Simulation summary

amorphous 41.8In<sub>2</sub>O<sub>3</sub>-32.6SnO<sub>2</sub>-25.5SiO<sub>2</sub> (mol%) was studied in r2SCAN+rVV10 (remark: a learned potential made the glass), where its mass density equals 6.111 g/cm3, its modulus of elasticity in tension equals 105.820 GPa, its average coordination number of the cations equals 5.466, its average bond distance equals 2.070 Å and its energy of formation equals -2.009 eV atom⁻¹.

Within r2SCAN + SOC, p-type conduction in TaInZn<sub>2</sub>N<sub>4</sub> in Pmn2<sub>1</sub>, no. 31 is found to have a maximum power factor divided by relaxation time at room temperature with a Seebeck coefficient magnitude of at least 100 μV/K of 7.2 ×10¹⁰ W/(m K² s).

Be3N2 in Cmc21 was studied in r2SCANh, where its calculated energy band gap equals 3.6 eV. In experiments on Be3N2 (Ia-3), the band gap is 3.8 eV (film, ellipsometry).

NiMo<sub>3</sub>B<sub>3</sub> in Cmcm, no. 63 was studied in r2SCAN, where its ħω_p (intraband, unscreened) equals 3.86 eV, its smallest eigenvalue of the unscreened plasma frequency tensor equals 3.53 eV, its solar absorptance of an opaque sample equals 40 %, its daylight transmittance of a 10 nm film equals 17 %, its energy width ΔE of the hyperbolic window equals 0.00 eV and its average interband dielectric loss factor ε″ over the 800–2500 nm band equals 47.

Electrons in TbO(OH) in P21/m was studied in HSE06, where its S at carrier concentration 1e+18 cm⁻³ and T = 900 K equals -540 μV/K, its S at carrier concentration 1e+19 cm⁻³ and T = 900 K equals -343 μV/K, its S at carrier concentration 1e+20 cm⁻³ and T = 900 K equals -163 μV/K and its S at carrier concentration 1e+21 cm⁻³ and T = 900 K equals -87 μV/K.

Within r2SCAN, Ag<sub>2</sub>ZrHf<sub>3</sub> in P4mm, no. 99 is found to have a bulk modulus B of 117 GPa.

VScC<sub>2</sub> in R-3m, no. 166 was studied in r2SCAN, where its magnetization M equals 0.0 μB/atom.

Within HSE06, Rh<sub>3</sub>CaGe<sub>2</sub> in P6/mmm, no. 191 is found to have a volume per atom of 17 Å³ per atom.

Within r2SCAN, the (110) surface of Cr3Al in Pm-3n (ending in half a plane of Al over 2 Cr) is found to have an E<sub>vac</sub> − E<sub>F</sub> of 4.3 eV.

Ba3Ni4Ga4 in I-43m was studied in r2SCAN, where its spectral position of the reflectivity minimum equals 690 nm and its minimum reflectance of the dip equals 51 %.

BiLa<sub>4</sub>S<sub>7</sub> in P-4m2, no. 115 was studied in PBEsol, where its enthalpy of formation equals -1.8 eV atom⁻¹.

Within r2SCAN, Sn<sub>2</sub>Rh<sub>2</sub>Sr in I4/mmm, no. 139 is found to have a bulk modulus B of 82 GPa.

W2CrSe4Te2 in P3m1 (-0.75% biaxial strain in the (0001) plane) was studied in r2SCAN+rVV10, where its volume per atom equals 22 Å³ per atom.

Within r2SCAN+rVV10 with HSE06 band edges, Mn<sub>Ta</sub> in Ta<sub>2</sub>Cu<sub>3</sub>Tl<sub>3</sub>S<sub>8</sub> in C2, no. 5 is found to have a ZPL energy for electron capture by the 0 charge state of 1.34 eV, a reorganization energy for electron capture by the q = 0 defect of 0.47 eV, an avg. phonon energy (e⁻ capture at q = 0) of 37 meV, a classical electron capture barrier for charge state 0 of 0.40 eV, a vertical emission energy for radiative electron capture by the 0 state of 0.87 eV and a free-to-bound emission linewidth at room temperature (electron capture in charge state 0) of 0.40 eV.

Within r2SCAN, the (011) surface of Co3Ga2Ge2 in Immm (ending in Ga over Co) is found to have a sphere-integrated magnetic moment of the topmost cobalt atoms of 0.49 μ_B.

CoY<sub>2</sub>La<sub>2</sub> in C2/m, no. 12 was studied in r2SCAN, where its bare plasma frequency ω<sub>pl</sub> equals 2.33 eV, its rms band velocity at the Fermi level equals 2.38 ×10⁵ m/s, its product of resistivity and mean free path equals 22.9 ×10⁻¹⁶ Ω m², its minimum plasma energy ħω_p equals 1.70 eV, its highest plasma frequency ω<sub>p</sub> in any direction equals 2.96 eV and its resistivity × MFP along the best axis equals 14.9 ×10⁻¹⁶ Ω m².

Within r2SCAN, MgSc<sub>2</sub>O in R3m, no. 160 is found to have a volume scaling exponent of the magnetic moment of -0.91 and a bulk modulus of 80.1 GPa.

NaHIBr in Cm, no. 8 was studied in r2SCAN+rVV10, where its E<sub>hull</sub> equals 68 meV/atom, its cohesive energy of the solid equals 2.43 eV atom⁻¹, its ρ equals 3.46 g/cm3 and its ΔE<sub>f</sub> with SOC equals -0.825 eV atom⁻¹.

Within r2SCAN, K2Gd4Cu4S9 in C2/m is found to have a VB1–VB2 splitting in the spin channel of the VBM of 0.00 eV.

Within r2SCAN, a (001)-oriented surface of euclase (BeAlSiO<sub>5</sub>H) (outermost layer H, subsurface a half layer of O, BeO (out of BeSiO<sub>2</sub>), a half layer of Al, SiO (out of BeSiO<sub>2</sub>), a half layer of O, O and H) is found to have a displacement of surface hydrogen atoms away from the middle of the slab of -0.34 Å.

magnesite (MgCO<sub>3</sub>) in R-3c, no. 167 was studied in MS2, where its polycrystalline shear modulus G equals 71.4 GPa, its polycrystalline Young's modulus E equals 178 GPa, its aggregate Poisson's ratio equals 0.246, its elastic stiffness constant C<sub>11</sub> equals 270 GPa, its elastic stiffness constant C<sub>12</sub> equals 75.2 GPa and its elastic stiffness constant C<sub>13</sub> equals 60.4 GPa. In the lab, it shows a shear modulus of 69.9 GPa (Brillouin scattering), a Young's modulus of 169.7 GPa (magnesite), a Poisson's ratio of 0.25, a C11 of 262 GPa (Brillouin scattering), a C12 of 75.6 GPa (ultrasonic) and a C13 of 59.6 GPa (Brillouin spectroscopy).

Li12As2BiP in Imm2 was studied in PBEsol (remark: doubtful: the gap is so narrow that the bands may be inverted), where its harmonic mean of the directional hole effective masses equals 0.382 m_e.

Within optB88-vdW, Y<sub>6</sub>As<sub>2</sub>P<sub>3</sub>Te in C2/m, no. 12 is found to have a volume per atom of 24 Å³ per atom.

Within r2SCAN, GaHfCo<sub>2</sub> in P4/mmm, no. 123 (+3% biaxial strain parallel to (001)) is found to have a volume per atom of 14 Å³ per atom.